When tetragonal strontium gold silicide (SrAuSi3) (I4mm) is calculated with r2SCAN, the Sr-4d N(E_F) per eV per Sr atom is 0.12, the Au-5d N(E_F) per eV per Au atom is 0.066 and the Si-3p N(E_F) per eV per Si atom is 0.25.

When triclinic V3O4F2 (P-1) is calculated with r2SCAN+U, the C45 is 15.7 GPa, the C46 is 6.5 GPa and the C56 is 28.5 GPa.

When rhombohedral calcium actinium uranium sulfide (Ca2AcUS6) (R3) is calculated with r2SCAN+rVV10 shifted to the HSE06 gap, the long-wavelength index of refraction is 2.28, the ion-clamped dielectric constant is 5.20, the n at 589 nm is 2.41, the long-wavelength birefringence is 0.003, the birefringence Δn at 589 nm is 0.003 and the Abbe number V_d is 12.

When the fcc Co(111)/NaCl-type ThP(100) interface is calculated with r2SCAN+rVV10, the interface separation energy is 2.68 J/m², the shortest interatomic distance across the interface is 2.39 Å and the contact potential is 2.35 eV.

When tetragonal Mo4Ag intermetallic (I4/m) is calculated with PBEsol, the ΔH_f is 0.4 eV per atom.

When Cu2InGe (P21/m) is calculated with r2SCAN, the shear modulus is 25.6 GPa, the modulus of elasticity in tension is 69.4 GPa, the Poisson's coefficient ν is 0.36, the crystal density is 7.90 g/cm^3, the bulk modulus under hydrostatic loading is 65.6 GPa and the elastic anisotropy (universal index) is 8.9.

When monoclinic PdAu2Sn6 intermetallic (C2/m) is calculated with r2SCAN, the plasma energy is 3.99 eV, the root-mean-square Fermi velocity is 6.84 ×10⁵ m/s, the electrical resistivity times electron MFP is 22.5 ×10⁻¹⁶ Ω m², the smallest principal plasma frequency is 3.85 eV, the maximum Drude plasma frequency is 4.18 eV and the figure of merit ρλ along the optimal transport axis is 20.7 ×10⁻¹⁶ Ω m².

When tetragonal Zr2CN (P4/mmm) is calculated with r2SCAN, the rms Fermi velocity is 8.79 10⁵ m/s, the unscreened plasma frequency along a is 6.02 eV, the b-axis plasma frequency is 6.02 eV and the c-axis plasma frequency is 6.44 eV.

We ran r2SCAN on monoclinic VPd3Pt4 intermetallic (C2/m) and found that its mean net atomic charge of V from Bader analysis is 1.44 e, its mean net atomic charge of Pd from Bader analysis is 0.00 e and its mean net atomic charge of Pt from Bader analysis is -0.36 e.

When BSe (F-43m) is calculated with rev-vdW-DF2, the ΔH_f is 0.9 eV per atom.

When rhombohedral Gd2TeI2 (R-3m) is calculated with r2SCAN+rVV10, the mean net atomic charge of Gd from Bader analysis is 1.53 e, the mean net atomic charge of Te from Bader analysis is -1.61 e and the mean net atomic charge of I from Bader analysis is -0.72 e.

When hexagonal lithium actinium silicide (LiAcSi) (P6_3/mmc) is calculated with r2SCAN, the ⟨V_Bader⟩(Li) is 3.8 Å³, the ⟨V_Bader⟩(Ac) is 29.3 Å³ and the ⟨V_Bader⟩(Si) is 44.1 Å³.

We ran r2SCAN+rVV10 shifted to the HSE06 gap on monoclinic Na2PaSb2Se6 (C2/m) and found that its long-wavelength index of refraction is 2.87, its ion-clamped dielectric constant is 8.24, its n at 589 nm is 3.20, its long-wavelength birefringence is 0.413, its birefringence Δn at 589 nm is 0.605 and its threshold energy for direct absorption of 1 per micrometer is 1.75 eV.

We ran r2SCAN on orthorhombic Mg6ZrBi intermetallic (Amm2) and found that its unscreened Drude plasma frequency ħω_p is 2.33 eV, its minimum unscreened ħω_p over polarizations is 1.92 eV, its lowest plasmon energy is 12.30 eV, its −Re(ε)/Im(ε) at a wavelength of 633 nm is 0.24, its absorptance averaged over the solar spectrum in the opaque limit is 36 % and its light transmittance τ_v of a 10 nm layer is 17 %.

We ran r2SCAN + spin-orbit coupling on hole carriers in monoclinic thorium titanium oxide (ThTi2O6) (C2/c) and found that its thermopower S with 1e+18 carriers/cm³ at 300 K is 746 μV/K, its thermopower S with 1e+19 carriers/cm³ at 300 K is 547 μV/K, its thermopower S with 1e+20 carriers/cm³ at 300 K is 350 μV/K and its thermopower S with 1e+21 carriers/cm³ at 300 K is 162 μV/K.

When orthorhombic hafnium cobalt germanide (HfCoGe) (Pnma) is calculated with r2SCAN, the 4p orbital population per Ge atom (occupied states) is 3.2 and the occupied Ge 4p band center relative to the Fermi level is -3.73 eV.

When CrFe2Rh3 (Cmmm) is calculated with r2SCAN, the net magnetization is 1.29 T and the degree of spin polarisation at the Fermi energy is -15 %.

When V4W3Mo (Pmmm) is calculated with r2SCAN (remark: metallic, and in good metals electrons carry most of the heat), the K/G is 4.01, the P-wave velocity V_P is 5.24 km/s, the shear-wave speed c_s is 2.27 km/s, the mean sound speed is 2.56 km/s, the Θ_D is 313 K and the lower limit of lattice thermal conductivity is 0.92 W/(m K).

When orthorhombic gold bismuth phosphide (Au2BiP2) (Cmcm) is calculated with r2SCAN, the g(E_F) is 0.36 per eV per atom.

We ran r2SCAN on tetragonal cobalt ruthenium indium carbide (Co2RuInC) (P4/mmm) and found that its g(E_F) is 0.36 per eV per atom.

We ran r2SCAN on orthorhombic holmium iridium silicide (HoIrSi) (Pnma) and found that its plasma energy is 2.76 eV, its root-mean-square Fermi velocity is 4.01 ×10⁵ m/s, its electrical resistivity times electron MFP is 27.3 ×10⁻¹⁶ Ω m², its smallest principal plasma frequency is 2.26 eV, its maximum Drude plasma frequency is 3.17 eV and its figure of merit ρλ along the optimal transport axis is 20.4 ×10⁻¹⁶ Ω m².

When monoclinic MgTiO(BO3) (P2_1/c) is calculated with r2SCAN+U (remark: without LO-TO splitting), the top zone-centre optical mode is 1424 cm^-1.

When orthorhombic lead oxide (PbO2) (Pnma) is calculated with mTASK (remark: doubtful: the average over energy may be far from the value at the Fermi level itself, and can even change the other way), the electronic density of states near the Fermi level (within about 0.4 eV) is 0.356 states/eV per atom.

When CsLa2CuTeSe3 (Cmcm) is calculated with r2SCAN+rVV10, the mean atomic volume is 32 Å³ per atom.

We ran r2SCAN on tetragonal TiPd4Zn3 intermetallic (I4/mmm) and found that its avg. Im ε_inter for λ from 800 to 2500 nm is 36.

When tetragonal ZrPt6In intermetallic (P4/mmm) is calculated with r2SCAN, the first-neighbor distance r(Pt–Pt) is 2.82 Å, the Zr–Pt nearest-neighbor distance is 2.82 Å and the Pt–In nearest-neighbor distance is 2.84 Å.

We ran r2SCAN on tetragonal MgIn2GeN4 (I-42m) (at a temperature of 600 K) and found that its cubic-to-harmonic force ratio in percent at classical thermal displacements is 22, its percent 4-phonon contribution to τ⁻¹ of heat-carrying phonons is 9 and its wave-like tunneling share of κ_L in percent is 1.

We ran r2SCAN on tetragonal Sc3Mg2Ru intermetallic (P4/mmm) and found that its imaginary dielectric function ε_2 (interband only) at 3 eV is 10 and its imaginary dielectric function ε_2 (interband only) at 5 eV is 7.5.

When ilmenite NiTiO3 (R-3) (uniaxial strain ∥ [1-100]: +4.5%, transverse dimensions constant) is calculated with PET-OMat-S (machine-learned potential) (remark: not the ground state), the frequency of the lowest Γ-point optical mode (negative values denote imaginary frequencies) is 165.2 cm^-1.

When full-Heusler Ru2TiGe (at a temperature of 300 K) is calculated with r2SCAN, the κ_lat is 26 W/(m K), the phonon thermal conductivity of the isotopically pure crystal is 34 W/(m K), the lattice thermal conductivity κ_L for 100 nm grains is 19 W/(m K), the phononic thermal diffusivity is 9.5 mm²/s, the volumetric heat capacity at constant volume is 2.76 MJ/(m³ K) and the heat-capacity-weighted anharmonic linewidth-to-frequency ratio in percent is 0.28. In experiments on it, the thermal conductivity is 11.2 W/(m K) (polycrystal, 300 K, less the electrons' part, PPMS thermal transport).

When orthorhombic AgCu intermetallic (Amm2) is calculated with HSE06, the calculated VBM–CBM gap is 0.0 eV.

When C2F4 (P21/c) is calculated with HSE06, the calculated VBM–CBM gap is 6.6 eV.